Calculated properties

crystal & space group & method & result & measured \\
\hline
CsBaNiCl6 & I-4m2, no. 119 & r2SCAN+U+rVV10 & energy above hull 66 meV/atom; states at Fermi level 0.15 per eV per atom; unenhanced Sommerfeld coefficient 3.15 mJ/(mol K²); density 3.96 g/cm³ & - \\
Tl2CoCr2Se6 & C2/m & r2SCAN & energy above hull 41 meV/atom; cohesive energy 3.40 eV/atom; states at Fermi level 0.32 per eV per atom; unenhanced Sommerfeld coefficient 8.2 mJ/(mol K²); density 6.67 g/cm³; formation energy with spin-orbit coupling -0.554 eV/atom & - \\
Nd3Os2O10 & C2/m, no. 12 & r2SCAN & energy above hull 0.0 meV/atom; states at Fermi level 0.21 per eV per atom; unenhanced Sommerfeld coefficient 7.5 mJ/(mol K²); density 8.48 g/cm³; net moment without 4f moments 0.00 μB per formula unit; formation energy with spin-orbit coupling -2.469 eV/atom & - \\
In2S3 & P61 & r2SCAN+rVV10 & isochoric heat capacity (50 K) 37.0 J/(mol K); isochoric heat capacity (100 K) 69.5 J/(mol K); isochoric heat capacity (200 K) 103.0 J/(mol K); isochoric heat capacity (298 K) 114.0 J/(mol K); isochoric heat capacity (600 K) 122.0 J/(mol K); isochoric heat capacity (1000 K) 123.5 J/(mol K) & In2S3 (I41/amd): heat capacity = 118 J/(mol K) (298.15 K, evaluated compilation) \\
Ag2Zn4Al3 & C2/m, no. 12 & r2SCAN & energy above hull 59 meV/atom; cohesive energy 2.46 eV/atom; states at Fermi level 0.28 per eV per atom; unenhanced Sommerfeld coefficient 5.94 mJ/(mol K²); density 6.55 g/cm³ & - \\
Nb7Mo5 & Cmmm, no. 65 & r2SCAN & energy above hull 39 meV/atom; cohesive energy 6.18 eV/atom; states at Fermi level 0.70 per eV per atom; unenhanced Sommerfeld coefficient 19.8 mJ/(mol K²); density 9.26 g/cm³ & - \\
B2 ErCd & - & r2SCAN & isochoric heat capacity (50 K) 31.2 J/(mol K); isochoric heat capacity (100 K) 43.8 J/(mol K); isochoric heat capacity (200 K) 48.2 J/(mol K); isochoric heat capacity (298 K) 49.2 J/(mol K); isochoric heat capacity (600 K) 49.6 J/(mol K); isochoric heat capacity (1000 K) 49.8 J/(mol K) & - \\
La12Ru2Pt5 & C2/m & r2SCAN & energy above hull 48 meV/atom; cohesive energy 5.40 eV/atom; states at Fermi level 0.86 per eV per atom; unenhanced Sommerfeld coefficient 38.8 mJ/(mol K²); density 8.06 g/cm³; formation energy with spin-orbit coupling -0.744 eV/atom & - \\
Mg2WFe & P4/nmm, no. 129 & PET-OMat, harmonic, at constant volume, on a structure that the potential relaxed and DFT didn't & harmonic heat capacity at 298 K by a learned potential 94.4 J/(mol K) & - \\
SrPd4Ge & C2/m, no. 12 & r2SCAN & energy above hull 84 meV/atom; cohesive energy 4.21 eV/atom; states at Fermi level 0.51 per eV per atom; unenhanced Sommerfeld coefficient 7.26 mJ/(mol K²); density 8.53 g/cm³ & - \\
CsMn2GeI8 & C2/m, no. 12 & r2SCAN+U+rVV10 & energy above hull 115 meV/atom; states at Fermi level 0.14 per eV per atom; unenhanced Sommerfeld coefficient 3.8 mJ/(mol K²); density 4.49 g/cm³; formation energy with spin-orbit coupling -0.712 eV/atom & - \\
Rb6MnP4 & P6_3mc, no. 186 & r2SCAN+rVV10 & energy above hull 132 meV/atom; cohesive energy 2.43 eV/atom; states at Fermi level 0.85 per eV per atom; unenhanced Sommerfeld coefficient 22.0 mJ/(mol K²); density 3.10 g/cm³ & - \\
AgCuCo2F8 & Cmmm, no. 65 & r2SCAN+U & energy above hull 33 meV/atom; states at Fermi level 0.32 per eV per atom; unenhanced Sommerfeld coefficient 9.1 mJ/(mol K²); density 4.97 g/cm³ & - \\
V4AlSn & Cmmm, no. 65 & r2SCAN & cohesive energy 4.45 eV/atom; states at Fermi level 0.82 per eV per atom; unenhanced Sommerfeld coefficient 11.58 mJ/(mol K²); density 6.32 g/cm³; formation energy with spin-orbit coupling -0.198 eV/atom & - \\
YTiFe4 & F-43m, no. 216 & r2SCAN & energy above hull 37 meV/atom; cohesive energy 4.66 eV/atom; states at Fermi level 0.36 per eV per atom; unenhanced Sommerfeld coefficient 5.16 mJ/(mol K²); density 6.61 g/cm³ & - \\
FeNi2ZnC & P4/mmm & r2SCAN & energy above hull 147 meV/atom; cohesive energy 4.61 eV/atom; states at Fermi level 0.35 per eV per atom; unenhanced Sommerfeld coefficient 4.10 mJ/(mol K²); density 7.82 g/cm³ & - \\
Y3RhIr2In2Sn & Amm2, no. 38 & r2SCAN & energy above hull 3 meV/atom; cohesive energy 5.31 eV/atom; states at Fermi level 0.64 per eV per atom; unenhanced Sommerfeld coefficient 13.68 mJ/(mol K²); density 9.64 g/cm³; formation energy with spin-orbit coupling -0.849 eV/atom & - \\
Y8PSe3S4 & R-3m, no. 166 & r2SCAN & energy above hull 10 meV/atom; cohesive energy 5.64 eV/atom; states at Fermi level 0.42 per eV per atom; unenhanced Sommerfeld coefficient 16.0 mJ/(mol K²); density 5.13 g/cm³ & - \\
LaAl4 & I4/mmm, no. 139 & r2SCAN & vibrational entropy (50 K) 14.5 J/(mol K); vibrational entropy (100 K) 47.0 J/(mol K); vibrational entropy (200 K) 106.0 J/(mol K); vibrational entropy (298 K) 149.0 J/(mol K); vibrational entropy (600 K) 232.0 J/(mol K); vibrational entropy (1000 K) 294.5 J/(mol K) & - \\
Ca5Zn2Sn5 & Immm, no. 71 & r2SCAN & energy above hull 63 meV/atom; cohesive energy 3.08 eV/atom; states at Fermi level 0.25 per eV per atom; unenhanced Sommerfeld coefficient 7.0 mJ/(mol K²); density 4.79 g/cm³; formation energy with spin-orbit coupling -0.609 eV/atom & - \\
InGa5Sn4 & P4/mmm & r2SCAN & energy above hull 201 meV/atom; cohesive energy 2.76 eV/atom; states at Fermi level 0.46 per eV per atom; unenhanced Sommerfeld coefficient 10.8 mJ/(mol K²); density 6.86 g/cm³; formation energy with spin-orbit coupling 0.203 eV/atom & - \\
CrPt8Cu2 & C2/m, no. 12 & r2SCAN & energy above hull 35 meV/atom; cohesive energy 5.34 eV/atom; states at Fermi level 0.87 per eV per atom; unenhanced Sommerfeld coefficient 22.5 mJ/(mol K²); density 18.08 g/cm³; formation energy with spin-orbit coupling -0.172 eV/atom & - \\
Zn2SnSiAs4 & I-4, no. 82 & r2SCAN & isochoric heat capacity (50 K) 56.8 J/(mol K); isochoric heat capacity (100 K) 117.6 J/(mol K); isochoric heat capacity (200 K) 168.8 J/(mol K); isochoric heat capacity (298 K) 184.0 J/(mol K); isochoric heat capacity (600 K) 195.2 J/(mol K); isochoric heat capacity (1000 K) 198.4 J/(mol K) & - \\
TiAl & P6_3/mmc, no. 194 & PET-OMAD-S (machine-learned potential) & entropy at 298.15 K 54.10 J/(mol K) & TiAl (P4/mmm): standard entropy = 52.3 J/(mol K) (298 K) \\